| crystal | symmetry | system | lab value | functional | remark | result |
|---|---|---|---|---|---|---|
| Co1 Ga1 Mn1 Ni1 | No. 129 | - | - | r2SCAN meta-GGA | - | ρ<sub>calc</sub> 8.53 g/cm3; decomposition energy ΔE<sub>d</sub> (compound minus competing phases) 15 meV/atom; cohesive energy 4.22 eV/atom; density of states at the Fermi energy 0.27 per eV per atom |
| vacancy-ordered double perovskite cesium tellurium bromide | No. 225 | ε_[001] = +0.75%, uniaxial | - | r2SCAN0 | - | computed smallest valence-to-conduction band gap at the same k-point 3.807 eV |
| triclinic niobium trisulfide | - | sulfur-site oxygen (O<sub>S</sub>), Wyckoff position 2i (0.38, 0.38, 0.19), at the chemical potential limit that most favours the defect | - | r2SCAN+rVV10 with HSE06 band edges | - | E<sub>f</sub>(q = +2, E<sub>F</sub> = E<sub>VBM</sub>) 0.32 eV; E<sub>f</sub>(q = +1, E<sub>F</sub> = E<sub>VBM</sub>) 0.65 eV; E<sub>f</sub>(q = 0, E<sub>F</sub> = E<sub>VBM</sub>) 1.35 eV; E<sub>f</sub>(q = -1, E<sub>F</sub> = E<sub>VBM</sub>) 2.27 eV; E<sub>f</sub>(q = -2, E<sub>F</sub> = E<sub>VBM</sub>) 3.70 eV |
| film of hexagonal Zn (0001) on trigonal ZrSe<sub>2</sub> (0001) | - | - | - | r2SCAN+rVV10 with HSE06 band edges | this method failed a lab check: a barrier's change between two metals on one substrate | electron injection barrier 0.15 eV; hole injection barrier 0.70 eV |
| Sr3RuC4 | C2/m | - | - | r2SCAN meta-GGA | - | Sr-4d N(E<sub>F</sub>) per eV per Sr atom 0.15; Ru-4d N(E<sub>F</sub>) per eV per Ru atom 0.15; C-2p N(E<sub>F</sub>) per eV per C atom 0.068 |
| Rh2 Ta1 Zn1 | No. 123 | - | - | DFT (PBEsol) | without LO-TO splitting | highest phonon wavenumber at q = 0 (without LO–TO splitting) 212 1/cm |
| gamma-cobalt orthosilicate | - | calculated at 600 K | - | r2SCAN+U | - | wavenumber below which modes carry 50% of the heat in a polycrystal with 100 nm grains 116 1/cm; wavenumber below which modes carry 90% of the heat in a polycrystal with 100 nm grains 286 1/cm |
| Ag1 Ge1 Mg2 Te4 | No. 121 | - | - | r2SCAN+rVV10 | - | volume 32.8 Å³/atom |
| Cl1 Nd3 O8 Si2 | No. 62 | calculated at 600 K | - | r2SCAN meta-GGA | - | lattice component of thermal conductivity (κ<sub>l</sub>) 2.2 W/(m K); lattice thermal conductivity κ<sub>pure</sub> of isotopically pure material 2.2 W/(m K); lattice contribution to the thermal conductivity with 100 nm grains 1.9 W/(m K); phonon thermal diffusivity D<sub>ph</sub> 0.87 mm²/s; heat capacity at constant volume (C<sub>v</sub>) 2.55 MJ/(m³ K); heat-capacity-weighted anharmonic linewidth-to-frequency ratio in percent 3.2 |
| Fe12 Mn3 Ni1 | No. 221 | - | - | PET-OMat-S (machine-learned potential) | - | bulk modulus B<sub>0</sub> 164 GPa |
| Ni3S2 | R32 | - | - | PBE+U | - | v<sub>L</sub> 4.54 km s⁻¹; S-wave velocity V<sub>S</sub> 2.17 km s⁻¹; Debye temperature (Θ<sub>D</sub>) 286 K |
| TiRu6Al5 | Cmmm | (010) surface, 6.3 Å film | - | HISS | - | work function 4.82 eV |
| NiTi(PO4)2 | R3 | - | - | r2SCAN+U | - | average Bader volume per Ni atom 9.7 Å^3; average Bader volume per Ti atom 6.8 Å^3; average Bader volume per P atom 2.8 Å^3; average Bader volume per O atom 14.9 Å^3 |
| Au2 Ca3 La1 | No. 26 | - | - | r2SCAN meta-GGA | - | ε<sub>1</sub> at 633 nm -8.7; Im(ε) at 633 nm 12 |
| Co2Pd2GeSi | P4mm | - | - | WC | - | DOS near E<sub>F</sub> (about ±0.2 eV) 1.240 states/eV per atom; spin polarization near the Fermi level -64.96 %; highest spin moment of any atom 0.814 Bohr magnetons |
| Mo3 Pt2 Rh3 | No. 47 | - | - | r2SCAN meta-GGA | - | density of states at the Fermi energy 0.78 per eV per atom |
| ThRh2Ge2 | I4/mmm | - | - | r2SCAN meta-GGA | - | color coordinate L* 74; a* coordinate in CIELAB color space 6; b* (CIELAB color) 1; metric chroma C*<sub>ab</sub> 6 |
| Ni6 Rh1 W1 | No. 139 | - | - | r2SCAN meta-GGA | - | net magnetization 0.28 Bohr magnetons per atom |
| Hf2ZrNb6Mo3 | Cmmm | - | - | MACE-MPA-0 (machine-learned potential) | - | polycrystalline transverse sound velocity 1.811 km s⁻¹; Debye temperature from elastic constants 231.4 K |
| P42/nmc HfO2(001) on F-43m ZnSe(100) | - | - | - | r2SCAN+rVV10 | - | interface separation energy 0.45 J/m²; shortest film–substrate distance 2.04 angstrom; interfacial dipole shift -0.44 eV |
| Al2 Hf1 O7 Sr2 | No. 113 | - | - | HSE06 hybrid DFT | - | computed smallest direct gap 5.46 eV |
| 2H-MoTe2 | P63/mmc | +3% shear strain between [1-100] and [0001] | unstrained MoTe2 (2H, P63/mmc): band gap 0.86 eV (300 K, near-infrared transmission in diamond anvil cell) | HSEsol | - | computed band-gap energy 1.16 eV |
| Cu1 Ge3 | No. 51 | - | - | r2SCAN meta-GGA | - | net magnetization 0.00 Bohr magnetons per atom |
| Mn1 Sn2 Te4 | No. 166 | (0001) slab | - | r2SCAN+rVV10 | - | work function 4.96 eV |
| Ag2 Ga1 La1 Sn1 | No. 129 | - | - | r2SCAN meta-GGA | - | ε<sub>1</sub> at 633 nm -1.6; Im(ε) at 633 nm 16 |
| Co2 Sb2 Sc1 Ti1 | No. 31 | antimony-121 Mössbauer spectra | - | r2SCAN meta-GGA | - | mean isomer shift δ with respect to InSb 2.73 mm/s |
| Cr1 Hf2 Mn3 | No. 166 | ε_[1-100] = +0.75%, uniaxial | - | r2SCAN meta-GGA | doubtful | volume 15.6 Å³/atom |
| Ni2 P2 Sr1 | No. 139 | - | - | r2SCAN meta-GGA | - | plasma frequency ω<sub>p</sub> 4.9 eV; root mean square electron velocity on the Fermi surface 0.52 ×10⁶ m/s; logarithmic average phonon frequency ω<sub>log</sub> 16 meV; coupling-weighted RMS phonon energy 21 meV; λ⟨ω²⟩ 280 meV²; energy below which phonons contribute 50% of the EPC constant λ 14 meV |
| Ge4 Ir1 | No. 152 | - | Debye temperature 357.8 K (calorimetric, low-temperature specific heat) | r2SCAN meta-GGA | - | upper limit of the phonon spectrum 270 1/cm; first moment of the normalized phonon density of states 160 1/cm; T<sub>D</sub> derived from the average phonon frequency 306 K; largest gap in the vibrational density of states (VDOS) 0 1/cm; zero-point energy 29.7 meV/atom; heat capacity per unit mass at constant volume and 298 K 0.245 J g⁻¹ K⁻¹ |
| Fe2 Sn1 Ta1 | No. 225 | - | - | r2SCAN meta-GGA | - | size of the spin moment per iron atom with spin-orbit interaction included 1.92 Bohr magnetons |
| La1 N1 Ru2 Sb1 | No. 63 | - | - | r2SCAN meta-GGA | - | average Bader volume per La atom 20.6 Å^3; average Bader volume per Ru atom 18.5 Å^3; average Bader volume per Sb atom 20.7 Å^3; average Bader volume per N atom 11.9 Å^3 |
| Al1 Ga1 Pt1 Ru1 | No. 47 | - | - | r2SCAN meta-GGA | - | stiffness coefficient c<sub>44</sub> 128 GPa; stiffness coefficient c<sub>55</sub> 97.4 GPa; stiffness coefficient c<sub>66</sub> 113 GPa |